## MoNiP2 (space group P63/mmc)
GGA-PBEsol results
average linear CTE at 300 K from full quasi-harmonic PBEsol calculations: 7.5 ppm/°C
PBEsol percentage of the other modes' thermal expansion cancelled at 300 K by phonons that stiffen on expansion: 0.0 %

## Al2YSi2 (space group P-3m1)
GGA-PBEsol results
average linear CTE at 300 K from full quasi-harmonic PBEsol calculations: 10.5 ppm/°C
PBEsol percentage of the other modes' thermal expansion cancelled at 300 K by phonons that stiffen on expansion: 0.0 %
magnitude of the PBEsol mean coefficient of linear thermal expansion αL at 300 K: 10.1 ppm/°C

## Eu3Rh8B6 (space group Fmmm)
GGA-PBEsol results
average linear CTE at 300 K from full quasi-harmonic PBEsol calculations: 8.1 ppm/°C
fraction of the positive contribution to thermal expansion canceled by modes with negative Grüneisen parameters at 300 K (PBEsol): 0.0 %

## L12 ScAl3 (space group Pm-3m)
PBEsol, fully quasi-harmonic results
average linear CTE at 300 K from full quasi-harmonic PBEsol calculations: 13.7 ppm/°C
measured: linear thermal expansion coefficient 16 10⁻⁶/K (polycrystal, 298 to 1173 K, push-rod dilatometry)

## MoV2P (space group P42/mmc)
GGA-PBEsol results
average linear CTE at 300 K from full quasi-harmonic PBEsol calculations: 7.5 ppm/°C
PBEsol percentage of the other modes' thermal expansion cancelled at 300 K by phonons that stiffen on expansion: 0.0 %

## Mg2Pd5Hg2Cd (space group P4/mmm)
GGA-PBEsol results
average linear CTE at 300 K from full quasi-harmonic PBEsol calculations: 17.0 ppm/°C
PBEsol percentage of the other modes' thermal expansion cancelled at 300 K by phonons that stiffen on expansion: 0.0 %

## TcZrSi (space group P-62m)
PBEsol, fully quasi-harmonic results
average linear CTE at 300 K from full quasi-harmonic PBEsol calculations: 6.4 ppm/°C

## BiNd2N (space group P4/nmm)
PBEsol, fully quasi-harmonic results
average linear CTE at 300 K from full quasi-harmonic PBEsol calculations: 9.8 ppm/°C

## Gd3Co7Ni2B6 (space group Cmmm)
GGA-PBEsol results
average linear CTE at 300 K from full quasi-harmonic PBEsol calculations: 8.2 ppm/°C
PBEsol percentage of the other modes' thermal expansion cancelled at 300 K by phonons that stiffen on expansion: 2 %

## Rh3Pb3Sn4 (space group Im-3m)
GGA-PBEsol results
average linear CTE at 300 K from full quasi-harmonic PBEsol calculations: 14.1 ppm/°C
PBEsol percentage of the other modes' thermal expansion cancelled at 300 K by phonons that stiffen on expansion: 0.0 %